Reported measurements

Measurements on Nb3Au (Pm-3n, 8 atoms per cell) yield a volume of the conventional unit cell of 141 Å³.